LiVOsSi [F-43m]
functional: SCAN
mean atomic volume: 12.3 A^3/atom

fergusonite NbGdO<sub>4</sub>, (010) facet, top layer 2 O, then Gd, from the bulk band edges
functional: HSE06
conduction band minimum below the vacuum level: 3.06 eV

film of MoSe<sub>2</sub>(0001) on ZnSe(110)
functional: r2SCAN+rVV10
ideal work of separation: 0.245 J m-2
minimum interfacial distance: 3.53 Å
dipole potential step across the interface: -0.0165 eV

tetragonal Au<sub>4</sub>NiSc<sub>5</sub> [P4/mmm]
functional: r2SCAN
DOS at E<sub>F</sub> with SOC: 0.61 per eV per atom

cubic AgZr<sub>3</sub>O [Pm-3m]
functional: r2SCAN
magnetic moment: 0.07 μ_B/atom

orthorhombic CrMo<sub>5</sub> [Cmmm]
functional: r2SCAN
E<sub>f</sub>: 0.09 eV atom⁻¹

rhombohedral Bi<sub>2</sub>Se<sub>3</sub> [R-3m], Re on the Bi site (Re<sub>Bi</sub>), 1 out of 14
functional: r2SCAN+rVV10
remark: doubtful: the moment doesn't fit the electron count, so bands are partly filled on this k-mesh
cell spin magnetic moment: 2.222 μ_B
maximum local spin moment: 1.511 μ_B

trigonal OsMnBaO<sub>6</sub> [P312]
functional: PBEsol+DMFT
largest screened d-shell local moment in the paramagnetic phase: 2.846 μ_B
largest instantaneous d-shell moment m<sub>inst</sub>: 3.081 μ_B

film of Zr<sub>3</sub>Ge(100) on PtAl(100)
functional: r2SCAN+rVV10
ideal work of separation: 3.10 J m-2
minimum interfacial distance: 2.50 Å
contact potential difference V<sub>CPD</sub>: -0.96 eV

monoclinic Cu<sub>2</sub>GeS<sub>3</sub>, biaxially strained by +1% in the (010) plane
functional: rVV10+U
theoretical lowest direct band-gap energy E<sub>dir</sub>: 0.612 eV
experiment: unstrained Cu2GeS3 (Cc): band gap = 1.65 eV (powder, 295 K, quantum-efficiency edge)

tetragonal Pd<sub>4</sub>IrMg<sub>5</sub> [P4/mmm]
functional: r2SCAN
remark: metallic, and in good metals electrons carry most of the heat
bulk-to-shear modulus ratio: 2.64
longitudinal wave velocity: 4.64 km s⁻¹
shear wave velocity: 2.33 km s⁻¹
mean sound velocity v<sub>m</sub>: 2.61 km s⁻¹
Debye temperature θ<sub>D</sub>: 312 K
minimum lattice thermal conductivity κ<sub>min</sub>: 0.83 W m⁻¹ K⁻¹

GaAl7N8 [Cm], at 300 K
functional: r2SCAN
phonon frequency below which 50% of the heat is carried: 106 cm⁻¹
phonon frequency below which 90% of the heat is carried: 307 cm⁻¹

rhombohedral Ga<sub>2</sub>ZnS<sub>4</sub> [R3m]
functional: r2SCAN
mean atomic volume: 20.3 A^3/atom

rhombohedral B<sub>2</sub>AsSb [R3m]
functional: HSE06
theoretical lowest direct band-gap energy E<sub>dir</sub>: 2.189 eV

LaIrC2 [Cc]
functional: r2SCAN
mean atomic volume: 15.2 A^3/atom

PbB4O7 [Pmn21]
functional: r2SCAN
shortest B–O bond length: 1.42 Å
shortest Pb–O bond length: 2.48 Å

monoclinic Ag<sub>2</sub>BaSiSe<sub>3</sub>S [Cm]
functional: r2SCAN+rVV10
centroid of the occupied Se 4p PDOS (E<sub>VBM</sub> = 0): -3.41 eV
S 3p electron count per atom (filled states): 4.9
centroid of the occupied S 3p PDOS (E<sub>VBM</sub> = 0): -3.84 eV

monoclinic Ti<sub>10</sub>C<sub>9</sub> [C2/c]
functional: r2SCAN
C<sub>11</sub>: 470 GPa
C<sub>12</sub>: 115 GPa
C<sub>13</sub>: 117 GPa
C<sub>22</sub>: 476 GPa
C<sub>23</sub>: 111 GPa
C<sub>33</sub>: 477 GPa

tetragonal AlLuO<sub>3</sub> [I4/mcm], valence-band holes
functional: HSE06+SOC
thermoelectric power (TEP) at 300 K with doping of 1e+18 per cubic centimetre: 776 μV K⁻¹
thermoelectric power (TEP) at 300 K with doping of 1e+19 per cubic centimetre: 578 μV K⁻¹
thermoelectric power (TEP) at 300 K with doping of 1e+20 per cubic centimetre: 383 μV K⁻¹
thermoelectric power (TEP) at 300 K with doping of 1e+21 per cubic centimetre: 201 μV K⁻¹

D022 Al<sub>3</sub>Ta, applied [100]–[001] shear of +0.75%
functional: r2SCAN
lowest optical-branch frequency at the BZ center (negative for an imaginary mode): 164.7 cm⁻¹

orthorhombic Be<sub>4</sub>CdTe<sub>5</sub> [Pmn2<sub>1</sub>]
functional: DD-RSH-CAM with spin-orbit coupling
theoretical DD-RSH-CAM minimum direct gap minus fundamental gap: 0.00 eV

W2Se3S [Pnma], (001) surface
functional: r2SCAN
surface formation energy: 0.04 J m-2

C13H14BN3O [P1]
functional: r2SCAN+rVV10
C<sub>11</sub>: 17.8 GPa
C<sub>12</sub>: 7.3 GPa
C<sub>13</sub>: 7.4 GPa
C<sub>22</sub>: 21.7 GPa
C<sub>23</sub>: 6.5 GPa
C<sub>33</sub>: 20.7 GPa

cubic BiCaNa [F-43m]
functional: r2SCAN
E<sub>f</sub>: -0.83 eV atom⁻¹